According to PBEsol, NaNCO (R3m) (at 7.5 GPa) has a volume per atom of 11.7 A^3/atom. When NaNCO (R3m) at ambient pressure is measured, the volume is 13.93 Å³/atom (diffraction). According to PBEsol, CsGeTeS2 (P1) has a volume per atom of 33.5 A^3/atom. At the PET-OMat-S (machine-learned potential) level, nickel telluride (Ni3Te2) (Cmcm) shows a volume per atom of 16.6 A^3/atom. In experiments on Ni3Te2 (P21/m), the volume is 17.41 Å³/atom (diffraction). At the HSE06 level, L12 PtAu3 (Pm-3m) shows a volume per atom of 16.9 A^3/atom. At the r2SCAN level, yttrium gallium nitride (Y4Ga2N) (I4/mmm) shows a volume per atom of 23.3 A^3/atom. At the PBEsol level, Cd3Zn2Se3TeS (Cm) shows a volume per atom of 26.0 A^3/atom. At the BLYP level, intermetallic MgPtCuGa (F-43m) shows a volume per atom of 15.7 A^3/atom. According to PBEsol, Y6Rh2Al5InGe4 (Amm2) has a volume per atom of 19.5 A^3/atom. According to r²SCAN+U, cesium lithium manganese oxide (Cs2LiMnO4) (Cmc2_1) has a volume per atom of 18.5 A^3/atom. At the HSE06 level, HfSn2SiO8 (Immm) shows a volume per atom of 11.1 A^3/atom. At the PBEsol level, Ca2MgSO6 (Fm-3m) shows a volume per atom of 9.8 A^3/atom. At the r²SCAN+rVV10 level, lithium indium plutonium bromide (LiIn2PuBr6) (R-3) shows a volume per atom of 31.8 A^3/atom. According to LDA, intermetallic Ti2Ir3Ga (P4/mmm) has a volume per atom of 14.1 A^3/atom. According to r²SCAN+rVV10, rubidium indium aluminum selenide (Rb2InAlSe4) (Fddd) has a volume per atom of 32.8 A^3/atom. At the GFN1-xTB (tight binding) level, face-centered cubic platinum shows a volume per atom of 17.3 A^3/atom. Experimentally, it has a volume of 15.08 Å³/atom (diffraction). According to r2SCAN, Cd4Si2O7F2 (P2_1/c) has a volume per atom of 13.1 A^3/atom. At the r²SCAN+rVV10 level, KTl2AsCl6 (R-3) shows a volume per atom of 29.4 A^3/atom. According to r²SCAN+rVV10, rubidium calcium lead bromide (Rb3Ca2PbBr9) (P-3m1) has a volume per atom of 37.4 A^3/atom. According to r2SCAN, D022 tantalum trialuminide (-1% biaxial strain in the (001) plane) has a volume per atom of 15.4 A^3/atom. Experimentally, unstrained TaAl3 (I4/mmm) has a volume of 15.75 Å³/atom (293 K, diffraction). According to r2SCAN, Y6BiAs2S3 (C2/m) has a volume per atom of 24.0 A^3/atom. At the HSE06 level, ordered In2.5Ga0.5S4 (I-4) (+1% uniaxial strain along [110]) shows a volume per atom of 23.5 A^3/atom. At the vdW-DF2 level, ordered Sn0.75Si0.25O2 (C222) shows a volume per atom of 13.8 A^3/atom. At the r2SCAN level, intermetallic YMg7 (P-43m) shows a volume per atom of 24.2 A^3/atom. At the r²SCAN+rVV10 level, TaSb (P4/nmm) shows a volume per atom of 20.6 A^3/atom.